r2SCAN+rVV10 predicts that BaPtBi2 [Cmcm] has a heat of formation of -0.76 eV atom⁻¹.
HSE06+SOC predicts that free holes in chalcopyrite silver aluminum sulfide has a Seebeck coefficient at 300 K and a carrier concentration of 1e+18 cm⁻³ of 743 uV/K, a Seebeck coefficient at 300 K and a carrier concentration of 1e+19 cm⁻³ of 544 uV/K, a Seebeck coefficient at 300 K and a carrier concentration of 1e+20 cm⁻³ of 348 uV/K and a Seebeck coefficient at 300 K and a carrier concentration of 1e+21 cm⁻³ of 163 uV/K.
r²SCAN gives Ni$_2$TaGa [P6$_3$/mmc, hexagonal] a density of states at the Fermi level of 0.57 per eV per atom.
In experiments on CuFeS2 (I-42d), the Debye temperature is 319 K (tetragonal chalcopyrite, ceramic, 300 K, from elastic constants, derived from ultrasonic sound velocities). B3LYP predicts that chalcopyrite copper iron sulfide has a T$_D$ of 329 K.
Experimentally, CdF2 (Fm-3m) has a volume of 13.03 Å³/atom (diffraction). PET-MAD-S 1.6 (machine-learned potential) gives cubic cadmium fluoride an atomic volume of 13.0 Å³ per atom.
r²SCAN predicts that Sc$_3$Zr$_3$IrTe$_2$ [P$\bar{6}$2m, hexagonal] has an occupation n_3d per Sc atom of 1.9, a centroid of the occupied Sc 3d PDOS (E$_F$ = 0) of -1.54 eV, an occupation n_4d per Zr atom of 3.2, a centroid of the occupied Zr 4d PDOS (E$_F$ = 0) of -1.90 eV, an occupation n_5d per Ir atom of 7.9 and a centroid of the occupied Ir 5d PDOS (E$_F$ = 0) of -3.43 eV.
HSE06 predicts that KAgSe$_2$ [Pmmm, orthorhombic] has a computed band gap E$_g$ of 0.00 eV.
r²SCAN gives LaRuGa$_4$ [Pmma, orthorhombic] (remark: metallic, and in good metals electrons carry most of the heat) a K/μ of 1.90, a longitudinal wave velocity of 4.61 km s⁻¹, a speed of sound (transverse waves) of 2.56 km s⁻¹, a mean acoustic wave velocity of 2.85 km s⁻¹, a T$_D$ of 318 K and a κ$_{min}$ of 0.76 W/mK.
r2SCAN with HSE06 band edges predicts that hydrogen in an interstitial position (H$_\text{i}$) in lanthanum silver oxysulfide [P4/nmm, tetragonal] (in the growth environment that most promotes this defect) (remark: The perfect crystal gains by a distortion that a defect or a carrier set off in another calculation, so it is probably unstable at 0 K, and these numbers are for the undistorted form) has a ΔE$_f$(q = +1) with the Fermi energy at the VBM of -0.01 eV, a ΔE$_f$(q = 0) with the Fermi energy at the VBM of 2.31 eV and a ΔE$_f$(q = -1) with the Fermi energy at the VBM of 3.51 eV.
r2SCAN+rVV10 gives the Mo (100)–single-layer WSe$_2$ interface an unrelaxed W$_{sep}$ of 1.50 J m⁻², an interlayer distance of 2.41 Å, a work function Φ of the contact of 3.92 eV and a change in vacuum level upon adsorption of the 2D material of 0.185 eV.
r2SCAN+SOC gives electrons in SrCa2PN [P4/mmm] (remark: The undoped crystal's own electrons and holes change the coefficient by 10 μV/K or more up to 10¹⁸ per cm³ at 900 K, and the second set's often at heavier doping and lower temperature too. Those values hang on the gap, and on giving electrons and holes the same relaxation time. r2SCAN usually makes a gap too narrow. HSE06 gives these bands a gap of 1.17 eV) a peak τ-scaled power factor σS²/τ at 600 K under the constraint abs(S) ≥ 100 μV K⁻¹ of 11 ×10¹⁰ W/(m K² s) and a peak τ-scaled power factor σS²/τ at 900 K under the constraint abs(S) ≥ 100 μV K⁻¹ of 23 ×10¹⁰ W/(m K² s).
r2SCAN+U predicts that NiMnAl$_4$O$_9$ [Cc, monoclinic] (remark: the magnetic order is undecided) has a maximum on-site magnetic moment of 2.60 μ_B, a spontaneous magnetization of 0.09 T and a FM stabilisation energy against the most favourable competing order of -22 meV per magnetic atom.
GGA-PBEsol predicts that FePtF$_6$ [R$\bar{3}$, rhombohedral] has an elastic constant C$_{13}$ of 29.92 GPa, an elastic constant C$_{33}$ of 80.73 GPa, an elastic constant C$_{44}$ of 36.81 GPa, a maximum local spin moment of 3.655 μ_B, a ν$_H$ of 0.187 and an isotropic aggregate V$_P$ of 3.208 km s⁻¹.
r²SCAN gives tau-boride U$_2$Co$_{21}$B$_6$ a magnetic moment per atom of 0.81 μB/atom.
r²SCAN predicts that AlScZr$_2$ [P4mm, tetragonal] has a phonon contribution to the basal-plane electrical resistivity at 300 K of 51.23 μΩ·cm, a phonon-limited resistivity along the c axis at 300 K of 119.8 μΩ·cm, a λ of 0.729 and an electron mean free path (EMFP) at 300 K of 2.430 nm.
r²SCAN predicts that Cs$_3$Ag$_2$Cl$_2$Br$_3$ [I4/mmm, tetragonal] ([110] axis strained uniaxially by -1%) has a lowest Γ-point phonon frequency excluding acoustic modes (imaginary reported as negative) of 15.52 cm⁻¹, an average high-frequency dielectric constant of 2.892 and a n$_∞$ (orientational average) of 1.701.